Calculated properties

PBEsol+D3(BJ) gives SnGeS3Se (P1) (remark: doubtful: it includes the strain energy of another functional's geometry) an alloy formation enthalpy from the C2 parent compounds Sn₂S₃Se and Ge₂S₃Se of -3.671 meV/atom. DFT (r2SCAN) predicts that Ir4 Ni2 Ti1 W1 (Amm2) has a heat of formation of -0.46 eV atom⁻¹. r2SCAN+rVV10 predicts that Li3Mn(CN2)N (P4/nmm) has a D_calc of 2.67 g cm⁻³ and a cohesive energy E_c of 4.38 eV atom⁻¹. r2SCAN+rVV10 predicts that TiTaS (P4/nmm) has a heat of formation of -1.05 eV atom⁻¹. DFT (r2SCAN) predicts that Ba1 Cs2 F4 (Cmmm) (remark: without LO-TO splitting) has a highest optical phonon frequency at Γ of 284 cm-1. DFT-PBEsol predicts that half-Heusler TiCoSb (F-43m) has a min. optical phonon freq. at Γ (imag. as negative) of 238.3 cm-1, a directionally averaged lattice thermal conductivity κ_L at 300 K of 24.54 W/(m K) and an average lattice thermal conductivity of the isotopically pure crystal at 300 K of 25.10 W/(m K). As measured, it has a thermal conductivity of 12 W/(m K) (300 K). DFT (r2SCAN) gives Y2PtSn (P21/m) a calculated band-gap energy of 0.00 eV. DFT (r2SCAN) predicts that Ba1 In2 Pd3 (P6/mmm) has a D_calc of 8.63 g cm⁻³, a cohesive energy E_c of 3.88 eV atom⁻¹ and an electronic DOS g(E_F) of 0.26 per eV per atom. DFT-PBEsol gives S2 Sn1 (I4̄2d) a calculated band-gap energy of 1.75 eV. When S2 Sn1 (berndtite, P-3m1) is measured, the band gap is 2.1 eV. DFT (r2SCAN) gives Bi1 Cs2 O6 Re1 (P1̄) (remark: without LO-TO splitting) a highest optical phonon frequency at Γ of 996 cm-1. r2SCAN with spin-orbit coupling predicts that As1 Sb1 Te3 (P3̄m1) has a valence-band-edge spin splitting calculated with r²SCAN of 0.000 meV, a Rashba parameter at the VBM (r2SCAN) of 0.00 eV Å, a r²SCAN spin-splitting energy ΔE at the CBM of 0.000 meV, a r²SCAN conduction-band-edge Rashba constant of 0.00 eV Å and a r2SCAN VBM valley splitting of 0.000 meV. PET-OMAD-S (machine-learned potential) gives rock-salt LiH (at 20 GPa) a B_0 of 165 GPa. Experimentally, LiH (Fm-3m) at ambient pressure has a bulk modulus of 34.8 GPa (polycrystal, 298 K, isothermal, 7Li isotope, Born-Mayer fit, static compression). DFT (r2SCAN) predicts that Sr3Si2O7 (I4/mmm) has a modulus of elasticity in shear of 103.7 GPa and an E of 258 GPa. r2SCAN+U gives B1 F1 Mn1 Ni1 O3 (Pna2₁) a D_calc of 4.43 g cm⁻³ and an E_compound − E_competing phases of 11 meV/atom. r2SCAN+rVV10 predicts that Ag2 Cl4 Pd1 (P4/mmm) has a heat of formation of -0.63 eV atom⁻¹. DFT (r2SCAN) predicts that Sr3YbS4 (Pm-3m) has a volume per atom of 26.3 Å³/atom.